In the lab, ZnTe (zinc blende, F-43m) shows a highest zone-centre phonon of 177 cm⁻¹ (single crystal, 300 K, off-resonance Raman).
Task: estimate the DFT (r2SCAN) result for rhombohedral zinc telluride (R3m) (remark: without LO-TO splitting).
Answer: highest zone-center phonon 194 cm-1

Q: What does HSE03 give for cubic Sr3InO (Pm-3m)?
A: The lowest optical phonon at the zone centre (negative if imaginary) is 80.20 cm⁻¹.

Task: estimate the hybrid DFT (HSE06) result for Mg2Zn3SSe4 (R3m).
Answer: volume 24 Å³/atom

Q: What does DFT (r2SCAN) give for Ca4C3S (P1)?
A: The field gradient Vzz (S) is 0.78 ×10²¹ V/m², the field gradient's asymmetry (S) is 0.79, the quadrupole coupling size (S) is 1.31 MHz and the highest NQR line (S) is 0.718 MHz.

Task: estimate the DFT (r2SCAN) result for rhombohedral Li2(BH4)(NH2) (R-3).
Answer: rms displacement along one axis at 0 K (Li) 0.097 Å, rms displacement along one axis at 0 K (B) 0.083 Å, rms displacement along one axis at 0 K (N) 0.077 Å and rms displacement along one axis at 0 K (H) 0.164 Å

Task: estimate the r2SCAN+rVV10 result for cubic MgCd3S4 (P-43m).
Answer: electrons per atom (filled shells, Cd 4d) 10, band centre from the valence band top (filled shells, Cd 4d) -7.34 eV, electrons per atom (filled shells, S 3p) 5.3 and band centre from the valence band top (filled shells, S 3p) -1.83 eV

Q: What does r2SCAN + spin-orbit coupling give for mobile electrons in monoclinic hafnium(IV) sulfide (P21/m)?
A: The Seebeck coefficient at 600 K (doping 1e+18 per cm³) is -538 μV/K, the Seebeck coefficient at 600 K (doping 1e+19 per cm³) is -343 μV/K, the Seebeck coefficient at 600 K (doping 1e+20 per cm³) is -171 μV/K and the Seebeck coefficient at 600 K (doping 1e+21 per cm³) is -95 μV/K.

Task: estimate the r2SCAN+rVV10 result for amorphous Al67La33 oxide (remark: a learned potential made the glass; this method failed its lab check; its conductivities tend to be low).
Answer: Allen-Feldman thermal conductivity (600 K) 1.06 W/(m K)

Q: What does DFT (r2SCAN) give for monoclinic Ba2Ag5BiS6 (C2/m)?
A: The bulk over shear modulus is 2.67, the longitudinal sound speed is 3.72 km/s, the transverse sound speed is 1.86 km/s, the mean sound speed is 2.08 km/s, the Debye temperature is 216 K and the minimum lattice thermal conductivity is 0.50 W/(m K).

Q: What does r2SCAN+rVV10 and r2SCAN give for triclinic ScPSe2S2 (P-1)?
A: The mean longitudinal polar phonon is 35 meV.

Q: What does MACE-MPA-0 (machine-learned potential) give for Co2Al3 (P-3m1) (+1% biaxial strain in the (11-20) plane)?
A: The volume is 14 Å³/atom.

Task: estimate the DFT (r2SCAN) result for tetragonal SrPdF4(101) surface (I4/mcm) (outermost layer F, subsurface Pd, from the bulk band edges).
Answer: surface electron affinity 4.9 eV